{"formula": "α-CF4", "sg": "C2/c", "case": "+1.5% biaxial strain in the (001) plane, other dimensions held", "xc": "GW (G0W0@r²SCAN)", "computed lowest direct bandgap [eV]": 14.64}
{"formula": "MgLa2GeO6", "sg": "R-3", "xc": "HSE06", "computed lowest direct bandgap [eV]": 6.269}
{"formula": "MgZnSe₂", "sg": "#160", "case": "(0001)-plane biaxial strain: +3%, cell clamped out of plane", "xc": "PBEsol", "computed lowest direct bandgap [eV]": 1.277}
{"formula": "BaPtSe₆", "sg": "#2", "xc": "r2SCAN", "computed lowest direct bandgap [eV]": 1.194}
{"formula": "SnPtO4", "sg": "Cmmm", "xc": "r²SCAN0", "remark": "doubtful", "computed lowest direct bandgap [eV]": 2.471}
{"formula": "PbTi₂O₅", "sg": "#59", "case": "pressure: 3 GPa", "xc": "evGW0@PBEsol", "computed lowest direct bandgap [eV]": 4.615}
{"formula": "KBe₂BO₃F₂", "sg": "#155", "case": "biaxially strained by -1.5% in the (101̄0) plane", "xc": "rMS-RPBEl", "computed lowest direct bandgap [eV]": 6.760, "measured": "unstrained KBe2BO3F2 (R32): optical gap = 8.45 eV (UV absorption edge)"}
{"formula": "C₂H₆Cl₅TaTe", "sg": "#36", "xc": "HSE06+D3", "computed lowest direct bandgap [eV]": 2.807}
{"formula": "Na₃Ba₃As₂Bi", "sg": "#189", "xc": "HSE06", "computed lowest direct bandgap [eV]": 1.258}
{"formula": "CaGa4P4S", "sg": "R3m", "xc": "HSE06", "computed lowest direct bandgap [eV]": 1.757, "harmonic average of the effective mass of holes over crystal directions [m_0]": 0.297}
{"formula": "alpha-GeTe", "sg": "#160", "case": "(0001)-plane biaxial strain: +1%, cell clamped out of plane", "xc": "DD-r²SCANH", "computed lowest direct bandgap [eV]": 0.998}
{"formula": "Cd₂Sn₃O₈", "sg": "#12", "xc": "r²SCAN-L", "computed lowest direct bandgap [eV]": 1.468}